We ran r²SCAN+rVV10 on Fm-3m Co(111) on P63/mmc Ru(0001) and found that its work of separation is 4.83 J/m2, its closest atomic contact across the interface is 2.40 Å and its interfacial contact potential is 0.195 eV.
When Tl3ScPa2Te6 (space group C2/m, no. 12) is calculated with hybrid DFT (HSE06), the calculated single-spin-channel band gap is 1.44 eV.
When n-type carriers in CaPO3F·2H2O (space group P-1, no. 2) is calculated with r²SCAN+SOC, the peak τ-scaled power factor σS²/τ at room temperature is 3.0 ×10¹⁰ W/(m K² s), the peak τ-scaled power factor σS²/τ at 600 K is 8.4 ×10¹⁰ W/(m K² s) and the peak τ-scaled power factor σS²/τ at 900 K is 15 ×10¹⁰ W/(m K² s).
We ran rev-vdW-DF2 on SnPbSeTe (space group P4/nmm, no. 129) and found that its lattice parameter a is 4.426 Å, its cell length c is 12.56 Å, its mass per unit volume is 7.185 g/cc, its nearest-neighbor distance averaged over all atoms is 3.041 Å, its shortest bond length from Pb to its first coordination sphere is 3.129 Å and its longest Pb–neighbour distance in the first coordination sphere is 3.210 Å.
We ran DFT (r2SCAN) on YV6Sn4 (space group R-3m) and found that its DOS(E_F) (with SOC) is 0.41 per eV per atom.
When non-crystalline gallium-germanium-sulfur (7 at.% Ga, 16 at.% Ge and 77 at.% S) is calculated with a learned potential, the ρ_mass is 2.401 g/cc, the atomic density is 35.106 atoms/nm³ and the mean coordination number (MCN) is 2.477.
When Y2MnF8 (space group C2/m, no. 12) is calculated with r²SCAN+U, the E_form is -4.0 eV/atom.
When KLiHfO3 (space group Cmcm, no. 63) is calculated with DFT (r2SCAN), the E_above_hull is 24 meV atom⁻¹, the atomisation energy per atom is 5.73 eV/atom, the mass per unit volume is 5.64 g/cc and the energy of formation including the spin-orbit interaction is -2.842 eV/atom.
When BaLa2TiN4 (space group Cmcm, no. 63) is calculated with DFT (r2SCAN), the incompressibility is 105 GPa.
We ran DFT (r2SCAN) on ZrFe3Si2 (space group Pmmn, no. 59) and found that its E_form is -0.5 eV/atom.
We ran HISS on Ba2Pt3Ga (space group Pmm2, no. 25) and found that its lowest zone-centre optic mode frequency (negative when imaginary) is 47.31 cm-1.
When non-crystalline Zn15.3Ge10.9W7.3In2.9O63.5 is calculated with r²SCAN+rVV10 (remark: a learned potential made the glass), the ion-clamped dielectric constant is 3.62 and the static dielectric constant ε_0 is 11.2.
We ran DFT (r2SCAN) on La3Mg3In8 (space group Immm, no. 71) and found that its free-carrier plasma frequency is 3.0 eV, its root-mean-square Fermi velocity is 0.51 ×10⁶ m/s, its density of states at the Fermi level for both spins is 0.34 per eV per atom, its electron-phonon coupling strength is 0.34, its λ_tr is 0.35 and its phonon energy at 50% of the integrated transport EPC strength λ_tr is 9.7 meV.
When Mg3NiPt2In3 (space group P-62m, no. 189) is calculated with DFT (r2SCAN), the DOS(E_F) (with SOC) is 0.31 per eV per atom.
We ran r²SCAN+SOC on CaAu2Al (space group Pnma, no. 62) (remark: doubtful: it includes the strain energy of another functional's geometry) and found that its E_form is -0.8 eV/atom.
When PuPoO4 (space group I4_1/amd, no. 141) is calculated with DFT (r2SCAN), the electron effective mass is 36.00 m_e.
When electrons in Ca2ZnGe2O7 (space group P-421m) is calculated with r²SCAN+SOC, the thermoelectric power at 900 K and a carrier density of 1e+18 cm⁻³ is -526 uV/K, the thermoelectric power at 900 K and a carrier density of 1e+19 cm⁻³ is -330 uV/K and the thermoelectric power at 900 K and a carrier density of 1e+20 cm⁻³ is -150 uV/K.
When Cr2Ga (space group I4/mmm, no. 139) is calculated with DFT (r2SCAN) (remark: metallic, and in good metals electrons carry most of the heat), the Pugh ratio (K/G) is 1.03, the longitudinal elastic wave velocity (v_l) is 5.65 km s⁻¹, the shear wave velocity is 3.67 km s⁻¹, the Debye sound velocity v_D is 4.03 km s⁻¹, the Θ_D is 503 K and the κ_L,min is 1.3 W/(m·K).
We ran r²SCAN+rVV10 on KPt3Ga4 (space group P4/mmm, no. 123) and found that its incompressibility is 104 GPa.
We ran DFT-PBEsol on RbScC2S6 (space group R-3, no. 148) and found that its θ_D from elastic constants is 230.8 K.
We ran r²SCAN+rVV10 on Ccce AuSn4(001) on I41/a BaAu2O4(101) and found that its closest atomic contact across the interface is 2.12 Å and its interface dipole barrier is 0.98 eV.
In experiments on (SF3)(BF4) (Pnma), the volume is 13.77 Å³/atom (diffraction). When (SF3)(BF4) (space group P31) is calculated with HSE06+D3, the V/N is 16 Å3/atom.
We ran r²SCAN+rVV10 shifted to the HSE06 gap on BaSiP2 (space group C2/c, no. 15) and found that its calculated absorption onset energy minus bandgap is 0.77 eV, its direct absorption edge (α = 10 μm⁻¹) is 2.77 eV, its optical absorption coefficient for vertical transitions at a wavelength of 589 nm is 0.73 per μm and its ideal solar cell efficiency for a 0.5 μm thick absorber with direct absorption only is 15.5 %.
We ran DFT (r2SCAN) on ErFe4B (space group P6/mmm, no. 191) and found that its colour parameter L* is 80, its CIELAB a* is 1, its color parameter b* is 3 and its C* is 3.
When Tb2ReB6 (space group Pbam, no. 55) is calculated with DFT (r2SCAN), the ρλ figure of merit along the worst transport axis is 111 ×10⁻¹⁶ Ω m².
We ran DFT (r2SCAN) on ZrCrGe2 (space group Pbam, no. 55) and found that its C11 is 214 GPa, its C12 is 32.6 GPa, its C13 is 65.0 GPa, its C22 is 202 GPa, its C23 is 74.4 GPa and its C33 is 256 GPa.
When p-type transport in La2N2Se (space group C2/c, no. 15) is calculated with HSE06+SOC, the peak τ-scaled power factor σS²/τ at room temperature is 21 ×10¹⁰ W/(m K² s), the peak τ-scaled power factor σS²/τ at 600 K is 42 ×10¹⁰ W/(m K² s) and the peak τ-scaled power factor σS²/τ at 900 K is 64 ×10¹⁰ W/(m K² s).
We ran r²SCAN+rVV10 on AlSnTaO6 (space group Pnc2) and found that its E_form is -2.8 eV/atom.
We ran hybrid DFT (HSE06) on neutral carbon in an interstitial position (C(i)) in Ti5Te8 (space group C2/m, no. 12) (26-atom cell, Te-rich) (remark: doubtful: it includes the strain energy of another functional's geometry) and found that its E_f is 1.6 eV.
We ran DFT (r2SCAN) on Dy2Co3Ga9 (space group Cmcm, no. 63) and found that its N(E_F) is 0.35 per eV per atom.
When P213 RuSi(100) on Fm-3m CaSe(100) is calculated with r²SCAN+rVV10 with HSE06 band edges, the valence band offset E_v(RuSi) − E_v(CaSe) is 1.07 eV and the conduction band offset E_c(RuSi) − E_c(CaSe) is -1.08 eV.
We ran r²SCAN+rVV10 on La3BiN (space group P63/mmc) and found that its volume-normalized absorption cross section of a small nanosphere in water (400–700 nm) is 15 μm²/μm³ and its volume-normalized absorption cross section of a small nanosphere in water (700–1350 nm) is 11 μm²/μm³.